Computed values

With r²SCAN+U+rVV10, we obtain for Cl2 H2 Mg1 Mn1 O2 [P3m1] an enthalpy of formation of -1.8 eV per atom.
With r²SCAN + SOC, we obtain for Hf3ZrO8 [I-42m] a spin-orbit-induced spin splitting in the valence band of 0.00 meV and a magnitude of the conduction-band spin splitting of 0.00 meV.
With a learned potential (on structures that it relaxed and DFT didn't), we obtain for MgIn2O4 [Imma] (ion: Cu, by: interstitial, directions: 1) a copper interstitial migration energy along the most favorable pathway (machine-learning potential) of 0.502 eV.
Calculations on Ac2 As1 Br2 [R-3m] with r²SCAN+rVV10 yield a V/N of 35 Å^3/atom.
Calculations on Se2F [P1] with r²SCAN+rVV10 yield a m*_DOS (electrons) of 1.4 m₀, an effective density of states in the conduction band at 300 K of 4.1e+19 cm⁻³, an energy separation to the next conduction band of 1.89 eV, a mh of 0.67 m₀, a mh* (DOS) of 0.95 m₀ and an effective valence band density of states (300 K) of 2.3e+19 cm⁻³.
With HSE06 + SOC, we obtain for Ag2HgSiTe2Se2 [C2] a Seebeck coefficient at zero doping and T = 600 K of -445 μV K⁻¹ and a Seebeck coefficient at zero doping and T = 900 K of -330 μV K⁻¹.
With r²SCAN0, we obtain for magnesium substituting for yttrium in perovskite YTiO3 [Pnma] (substitution level 1/8) a calculated width of the largest electronic gap close to EF of 2.762 eV, a calculated highest occupied to lowest unoccupied eigenvalue gap of 1.164 eV, a net magnetic moment of the simulation cell (spin only) of 7 μ_B and a largest single-site spin moment (m_max) of 0.747 μ_B. In experiments on undoped YTiO3 (Pnma), the band gap is 1.0 eV (Mott gap, approximate).
With r2SCAN meta-GGA, we obtain for Ra2Ca(BO3)2 [C2/m] a mean atoms-in-molecules (AIM) charge on Ra of 1.64 e, a mean atoms-in-molecules (AIM) charge on Ca of 1.61 e, a mean atoms-in-molecules (AIM) charge on B of 2.39 e and a mean atoms-in-molecules (AIM) charge on O of -1.61 e.
With r²SCAN+U, we obtain for Br8 Ge2 Na1 Pu1 [P-1] a principal component of the electric field gradient at the sodium site of 0.46 ×10²¹ V/m², an asymmetry parameter of the electric field gradient at Na of 0.82, a magnitude of the Na quadrupole coupling constant of 1.15 MHz, a highest-frequency Na NQR line of 0.636 MHz, a principal component of the electric field gradient at the germanium site of -9.35 ×10²¹ V/m² and an asymmetry parameter of the electric field gradient at Ge of 0.33.
With r²SCAN+rVV10, we obtain for N1 Na1 Sn1 [P63mc] a principal component of the electric field gradient at the nitrogen site of -1.99 ×10²¹ V/m², an asymmetry parameter of the electric field gradient at N of 0.00, a magnitude of the N quadrupole coupling constant of 0.985 MHz and a highest-frequency N NQR line of 0.739 MHz.
With HSE06 hybrid DFT, we obtain for C24H30N2O6 [P1] a calculated smallest direct band-gap energy Eg,dir of 4.05 eV and a bandgap calculated with spin–orbit coupling (SOC) of 4.05 eV.
With r2SCAN meta-GGA, we obtain for GdTiGe [I4/mmm] a net magnetization of 3.0 Bohr magnetons per atom. Measurements on it find a saturation moment per atom of 2.333 μB (polycrystal, 10 K, saturation magnetisation).
With r2SCAN meta-GGA, we obtain for Ba2AgZnSn2 [P-6m2] a principal component of the electric field gradient at the barium site of -3.09 ×10²¹ V/m², an asymmetry parameter of the electric field gradient at Ba of 0.00, a magnitude of the Ba quadrupole coupling constant of 17.6 MHz, a highest-frequency Ba NQR line of 8.81 MHz, a principal component of the electric field gradient at the silver site of 10.9 ×10²¹ V/m² and an asymmetry parameter of the electric field gradient at Ag of 0.00.
Calculations on Au1 Sb2 Sn1 [Cmmm] (at 0.5 GPa) with r2SCAN meta-GGA yield a softest optical mode frequency at q = 0 (negative if unstable) of 39.46 cm⁻¹.
Calculations on P2 S1 Sc6 [P21/c] with r2SCAN meta-GGA yield a Drude plasma frequency of 1.69 eV, a r.m.s. Fermi speed of 1.57 ×10⁵ m/s, a ρλ of 29.7 ×10⁻¹⁶ Ω m², a smallest intraband plasma frequency of 1.61 eV, a largest principal plasma frequency of 1.78 eV and a ρλ product along the best axis of 25.7 ×10⁻¹⁶ Ω m².
Calculations on Ru(0001) in contact with Y2Si2O7(111) (thortveitite structure) with r²SCAN+rVV10 with HSE06 band edges yield an n-type Schottky barrier height of 2.38 eV.
With r2SCAN meta-GGA, we obtain for Ba1 F4 Sr1 [I41/amd] a specific isochoric heat capacity cv at T = 298 K of 0.457 kJ/(kg K).
Calculations on Ir4 Rh1 Ti5 [P4/mmm] with r2SCAN meta-GGA yield an imaginary part of the dielectric constant due to interband transitions at 0.5 eV of 14, an imaginary part of the dielectric constant due to interband transitions at 0.75 eV of 10, an imaginary part of the dielectric constant due to interband transitions at 1 eV of 15, an imaginary part of the dielectric constant due to interband transitions at 1.25 eV of 18, an imaginary part of the dielectric constant due to interband transitions at 1.5 eV of 22 and an imaginary part of the dielectric constant due to interband transitions at 2 eV of 26.
Calculations on Ni4 Pd3 Pt1 [I4/mmm] with r2SCAN meta-GGA yield a crystal density of 12 g cm⁻³.
With r2SCAN meta-GGA, we obtain for NbW4Mo5 [P4/mmm] (remark: metallic, and in good metals electrons carry most of the heat) a B/G of 2.13, a longitudinal wave velocity of 5.79 km/s, a speed of sound (transverse waves) of 3.11 km/s, an average speed of sound of 3.47 km/s, a Debye characteristic temperature of 411 K and a minimum lattice contribution to the thermal conductivity of 1.1 W/mK.
Calculations on Al1 N1 with r²SCAN+rVV10 yield a crystal density of 3.28 g cm⁻³, a formation energy with respect to competing phases of -1654 meV atom⁻¹ and an E_coh of 5.95 eV per atom. As measured, Al1 N1 (P63mc) has a density of 3.26 g/cm³ (hexagonal, theoretical) and a cohesive energy of 1113 kJ/mol (heats of formation).
With r2SCAN meta-GGA, we obtain for Al1 N2 Sn1 Ti4 [P-6m2] a principal component of the electric field gradient at the nitrogen site of 0.10 ×10²¹ V/m², an asymmetry parameter of the electric field gradient at N of 0.00, a magnitude of the N quadrupole coupling constant of 0.051 MHz and a highest-frequency N NQR line of 0.039 MHz.
Calculations on Nb1 Rh1 [P2/m] (at 9 GPa) with PET-OMat-S (machine-learned potential) yield a softest optical mode frequency at q = 0 (negative if unstable) of 91.52 cm⁻¹.
With r2SCAN meta-GGA, we obtain for Al8 Ca1 Cu4 [I4/mmm] a V/N of 15 Å^3/atom.
With r²SCAN with HSE06 band edges, we obtain for a missing boron atom in B1 Ba2 Br1 O3 [P-3m1] a (+2/+1) defect level above the top of the valence band of 0.61 eV, a (+2/+1) defect level below the bottom of the conduction band of 4.27 eV, a (+1/0) defect level above the top of the valence band of 2.21 eV, a (+1/0) defect level below the bottom of the conduction band of 2.68 eV, a (0/-1) defect level above the top of the valence band of 2.23 eV and a (0/-1) defect level below the bottom of the conduction band of 2.66 eV.
Calculations on Br1 O1 Sb1 [C2/m] with r²SCAN+rVV10 shifted to the HSE06 gap yield a static refractive index n(0) of 2.20, an optical dielectric constant of 4.85, a real part of the complex refractive index at 589 nm of 2.32, a Δn(λ → ∞) of 0.362, a Δn(589 nm) of 0.474 and an Abbe no. of 13.
Calculations on Ca4AsP11 [P1] with r2SCAN meta-GGA yield a maximum first-shell Ca–neighbour separation r_max of 3.896 Å.
Calculations on Al4 Cu1 La3 [Pmmn] with r2SCAN meta-GGA yield a density of states at the Fermi level of 0.63 per eV per atom.
Calculations on Hf2 N3 Ti1 [I4/mmm] with r2SCAN meta-GGA yield a density of states at the Fermi level of 0.34 per eV per atom.
Calculations on C8H9ClO2 [Pnma] with r²SCAN+rVV10 yield an electron effective mass along the c axis of 2.5 m₀ and an electron effective mass along a of 3.9 m₀.
Calculations on the (211) surface of ZrVFe [Amm2] with r2SCAN meta-GGA yield a surface energy per unit area of 2.4 J m-2.
Calculations on Ge1 Sn4 Te5 [I4] with r²SCAN+rVV10 yield an energy separation between the two highest valence bands of 0.30 eV.